DFT results

Ca<sub>3</sub>Lu<sub>4</sub>O<sub>9</sub> (R3) was studied in HSE, where its optical dielectric constant equals 3.49, its index of refraction equals 1.87, its optical birefringence equals 0.013, its normal-incidence reflectance below the band gap equals 0.091 and its clamped-ion polarisability equals 24.9 Å³ per formula unit.
BaSrAs<sub>2</sub> (P-62m) was studied in r2SCAN and r2SCAN+rVV10, where its optical dielectric constant equals 7.22, its lattice contribution to the permittivity ε<sub>latt</sub> equals 4.76, its index of refraction equals 2.69, its optical birefringence equals 0.528, its normal-incidence reflectance below the band gap equals 0.209 and its clamped-ion polarisability equals 21.4 Å³ per formula unit.
Within r2SCAN and r2SCAN+rVV10, PbCl2-type barium bromide is found to have an optical dielectric constant of 3.49, a lattice contribution to the permittivity ε<sub>latt</sub> of 5.88, an index of refraction of 1.87, an optical birefringence of 0.013, a normal-incidence reflectance below the band gap of 0.091 and a clamped-ion polarisability of 10.9 Å³ per formula unit. Measurements on BaBr2 (Pnma) find a refractive index of 1.75 (orthorhombic, at 589 nm).
Within r²SCAN, CuGa<sub>2</sub>AsS<sub>2</sub> (I-4m2) is found to have an optical dielectric constant of 9.41, a min ω<sub>opt</sub>(Γ) of 74 1/cm, a highest zone-centre vibrational frequency including the LO shift of 349 1/cm and a mean polar phonon frequency of 254 1/cm.
Within r2SCAN and r2SCAN+rVV10, MgAl<sub>2</sub>Te<sub>2</sub>Se<sub>2</sub> (P1) is found to have an optical dielectric constant of 5.70, a lattice contribution to the permittivity ε<sub>latt</sub> of 2.39, an index of refraction of 2.39, an optical birefringence of 0.069, a normal-incidence reflectance below the band gap of 0.168 and a clamped-ion polarisability of 29.2 Å³ per formula unit.
magnesium zirconate (R3c) was studied in HSE, where its optical dielectric constant equals 3.82, its index of refraction equals 1.95, its optical birefringence equals 0.036, its normal-incidence reflectance below the band gap equals 0.104 and its clamped-ion polarisability equals 6.64 Å³ per formula unit.
GaSe<sub>2</sub> (P-1) was studied in r2SCAN and r2SCAN+rVV10, where its optical dielectric constant equals 6.34, its lattice contribution to the permittivity ε<sub>latt</sub> equals 3.02, its index of refraction equals 2.52, its optical birefringence equals 0.443, its normal-incidence reflectance below the band gap equals 0.186 and its clamped-ion polarisability equals 12.2 Å³ per formula unit.
strontium yttrium oxide (Fd-3m) was studied in r²SCAN, where its optical dielectric constant equals 3.49, its lattice contribution to the permittivity ε<sub>latt</sub> equals 9.52, its index of refraction equals 1.87, its optical birefringence equals 0.000, its normal-incidence reflectance below the band gap equals 0.092 and its clamped-ion polarisability equals 12.7 Å³ per formula unit.
Sr<sub>6</sub>Mn<sub>5</sub>O<sub>15</sub> (R32) was studied in r2SCAN+U and HSE06, where its optical dielectric constant equals 4.29, its lattice contribution to the permittivity ε<sub>latt</sub> equals 12.4, its index of refraction equals 2.07, its optical birefringence equals 0.324, its normal-incidence reflectance below the band gap equals 0.122 and its clamped-ion polarisability equals 41.8 Å³ per formula unit.
Within r²SCAN, yavapaiite-type BaGe(PO<sub>4</sub>)<sub>2</sub> (C2/m) is found to have an optical dielectric constant of 2.82, a lattice contribution to the permittivity ε<sub>latt</sub> of 5.72, an index of refraction of 1.68, an optical birefringence of 0.032, a normal-incidence reflectance below the band gap of 0.064 and a clamped-ion polarisability of 14.1 Å³ per formula unit.
GaHfF<sub>5</sub> (C2/c) was studied in r²SCAN (remark: has imaginary modes), where its optical dielectric constant equals 2.54, its index of refraction equals 1.59, its optical birefringence equals 0.038, its normal-incidence reflectance below the band gap equals 0.052, its clamped-ion polarisability equals 9.84 Å³ per formula unit and its largest ω<sub>LO</sub> among the polar modes equals 594 1/cm.
Within HSE, AgMgRuF6 (P-31c) is found to have an optical dielectric constant of 2.40, an index of refraction of 1.55, an optical birefringence of 0.042, a normal-incidence reflectance below the band gap of 0.047 and a clamped-ion polarisability of 9.61 Å³ per formula unit.
NaCeSe<sub>2</sub> (R-3m) was studied in HSE, where its optical dielectric constant equals 5.30, its index of refraction equals 2.30, its optical birefringence equals 0.253, its normal-incidence reflectance below the band gap equals 0.155 and its clamped-ion polarisability equals 15.4 Å³ per formula unit.
Within r2SCAN+U and HSE06, Ba<sub>5</sub>Cr<sub>3</sub>O<sub>12</sub>F (P6<sub>3</sub>) is found to have an optical dielectric constant of 3.26, an index of refraction of 1.81, an optical birefringence of 0.022, a normal-incidence reflectance below the band gap of 0.082, a clamped-ion polarisability of 37.8 Å³ per formula unit and a largest ω<sub>LO</sub> among the polar modes of 890 1/cm.
SrBOF<sub>3</sub> (P2<sub>1</sub>/c) was studied in r²SCAN, where its optical dielectric constant equals 2.31, its lattice contribution to the permittivity ε<sub>latt</sub> equals 7.06, its index of refraction equals 1.52, its optical birefringence equals 0.020, its normal-incidence reflectance below the band gap equals 0.043 and its clamped-ion polarisability equals 5.04 Å³ per formula unit.
Within r2SCANh, Bi12SiO20 (I23) is found to have an optical dielectric constant of 5.34, a min ω<sub>opt</sub>(Γ) of 40 1/cm and a highest zone-centre vibrational frequency including the LO shift of 862 1/cm. Experimentally, it has an electronic permittivity of 5.7 (long-wavelength limit of the refractive index squared).